Computed values

Co1 Er1 O3 (space group Pnma) (evaluated at temperature T = 300 K) was studied in r2SCAN+U, where its cubic forces at classical thermal displacements percent of harmonic equals 14, its four phonon percent of heat carrying phonons scattering equals 5 and its tunnelling percent of conductivity equals 3.
Within r2SCAN+rVV10, Cd1 Cl8 Np1 Tl2 (space group P2/m) is found to have an energy above hull of 77 meV/atom, a cohesive energy of 3.43 eV/atom and a density of 4.66 g/cm³.
Ca3SiAs4 (space group Pnma) was studied in r²SCAN, where its field gradient Vzz (Si) equals -1.71 ×10²¹ V/m² and its field gradient's asymmetry (Si) equals 0.34.
Within r2SCAN+rVV10, PaCl4 (space group I41/amd) is found to have a bulk modulus of 41 GPa.
O4 Pt1 Zn2 (space group Imma) was studied in r²SCAN, where its mean electron effective mass equals 0.47 electron masses.
Re substituting for Zr (4-fold site) in Zr3GeO8 (space group I-42m) (1 in 12) was studied in r²SCAN, where its net spin moment of the cell equals 1 μB and its largest spin moment on one atom equals 0.543 μB.
Within r²SCAN, In2 Sc1 Y2 (space group P4/mbm) is found to have a bulk modulus of 64 GPa.
Within B3LYP, brucite Mg(OH)2 (space group P-3m1) is found to have a formation energy of -1.88 eV per atom. Experimentally, Mg(OH)2 (P-3m1) has a formation enthalpy of -924.5 kJ/mol (brucite, 298 K, calorimetry).
Within r2SCAN + spin-orbit coupling, valence-band holes in Ba2 Mo1 O6 Sr1 (space group C2/m) is found to have a highest power factor over relaxation time (300 K) of 13 ×10¹⁰ W/(m K² s), a highest power factor over relaxation time (600 K) of 20 ×10¹⁰ W/(m K² s) and a highest power factor over relaxation time (900 K) of 25 ×10¹⁰ W/(m K² s).
Within r2SCAN+rVV10, Hf1 S6 Ti1 V1 (space group P312) (remark: doubtful: it includes the strain energy of another functional's geometry) is found to have a formation energy of -1.48 eV per atom.
SrAl2C2 (space group P-3m1) was studied in r²SCAN, where its static dielectric constant equals 19.3.
K1 O3 P1 (space group Pnma) was studied in r2SCAN shifted to the HSE06 gap, where its onset of direct absorption at 1 per μm equals 8.06 eV, its calculated onset above band gap equals 1.26 eV, its onset of direct absorption at 10 per μm equals 8.97 eV, its direct absorption at 589 nm equals 0.00 per μm and its efficiency of an ideal solar cell 0.5 μm thick by direct absorption equals 0.0 %.
Within r2SCAN+rVV10, As1 Ba1 In1 Te1 (001) (space group P21/c) is found to have a surface ionization energy of 5.27 eV.
Zn4MnOS4 (space group Cm) was studied in r²SCAN, where its distance to the next valence band of its spin equals 0.00 eV.
Within r²SCAN, MgHg4S3Te2 (space group R3m) is found to have a lattice constant a of 4.353 Å, a lattice constant c of 53.52 Å, a density of 6.681 g/cm³ and a mean distance to the nearest neighbour of 2.625 Å.
Pt2Si(112) on top of tetragonal BaTiO3(110) was studied in r2SCAN+rVV10 (remark: this method failed a lab check: work of separation), where its work of separation equals 1.29 J/m².
Mg1 Ni2 (space group Fd-3m) was studied in r²SCAN (remark: metallic, and in good metals electrons carry most of the heat), where its bulk over shear modulus equals 1.94, its longitudinal sound speed equals 6.17 km/s, its transverse sound speed equals 3.41 km/s, its mean sound speed equals 3.80 km/s, its Debye temperature equals 484 K and its minimum lattice thermal conductivity equals 1.3 W/(m K).
Within r²SCAN, Mg1 Ru2 Si2 (space group I4/mmm) is found to have a shear modulus of 57.0 GPa, a Young's modulus of 153 GPa, a Poisson ratio of 0.34, a density of 5.99 g/cm³, a hydrostatic bulk modulus of 158 GPa and a universal anisotropy index of 1.0.
Within r²SCAN, Ag1 Pd1 Pt1 (space group P3m1) is found to have a volume of 15.7 Å³ per atom.
Within r²SCAN, Bi2 F2 O1 Sr2 Ti2 (space group I4/mmm) is found to have a states at the Fermi level per eV per atom of its element (Sr 4d) of 0.012, a states at the Fermi level per eV per atom of its element (Bi 6s) of 0.002, a states at the Fermi level per eV per atom of its element (Bi 6p) of 0.072, a states at the Fermi level per eV per atom of its element (Ti 3d) of 0.16, a states at the Fermi level per eV per atom of its element (O 2p) of 0.008 and a states at the Fermi level per eV per atom of its element (F 2p) of 0.001.
Within r²SCAN, Am6 Np1 O12 (space group R-3) is found to have a rms displacement at 298 K (Np, c) of 0.058 Å, a rms displacement at 298 K (Np, perpendicular to c) of 0.055 Å, a rms displacement at 298 K (Am, c) of 0.065 Å, a rms displacement at 298 K (Am, perpendicular to c) of 0.065 Å, a rms displacement at 298 K (O, c) of 0.085 Å and a rms displacement at 298 K (O, perpendicular to c) of 0.086 Å.
Within r²SCAN, In1 Se3 V1 (space group P21/m) is found to have a bulk modulus of 22 GPa.
Within r²SCAN, Cu2 Pd1 Sc8 (space group C2/m) is found to have a formation energy of -0.27 eV per atom.
Au1 Cd1 (space group P213) was studied in r²SCAN, where its volume equals 19.3 Å³ per atom. In the lab, Au1 Cd1 (Pm-3m) shows a volume of 18.30 Å³/atom (diffraction).
Within r²SCAN, Ba31 Br1 H1 O31 (space group C2) is found to have a volume of 21.5 Å³ per atom.
Br8 Hg2 K1 Sn1 (space group P-1) was studied in r2SCAN+rVV10, where its volume equals 33.0 Å³ per atom.
Ge4 La2 Pd3 Ti1 (space group P-4m2) was studied in r²SCAN, where its reflectance (450 nm) equals 47 %, its reflectance (550 nm) equals 51 %, its reflectance (633 nm) equals 53 % and its reflectance (650 nm) equals 54 %.
Cu6 Mo1 Se8 Ti1 (space group P-42m) was studied in HSE06, where its calculated band gap equals 0.26 eV.
Within r2SCAN + spin-orbit coupling, Co8 Mg1 Nb3 (space group P3m1) is found to have a magnetic hardness parameter of 0.64, a bound on the energy product of 204 kJ/m³ and a spin magnetisation of 1.01 T.
Within r2SCAN+rVV10, C6H6O2S (space group P21/c) is found to have a gap slope with pressure of -99.3 meV/GPa, a calculated gap slope with log volume of 1.35 eV, a calculated least direct gap slope with log volume of 1.16 eV and a hydrostatic bulk modulus of 13.6 GPa.
Ge3 P4 (space group P-43m) was studied in r²SCAN, where its r2SCAN gap without the coupling equals 0.40 eV.
Au1 O3 Y1 (space group Pbcm) was studied in r2SCAN shifted to the HSE06 gap, where its refractive index at long wavelengths equals 2.24, its electronic permittivity equals 5.04, its refractive index at 589 nm equals 2.33, its birefringence at long wavelengths equals 0.303, its birefringence at 589 nm equals 0.351 and its Abbe number equals 20.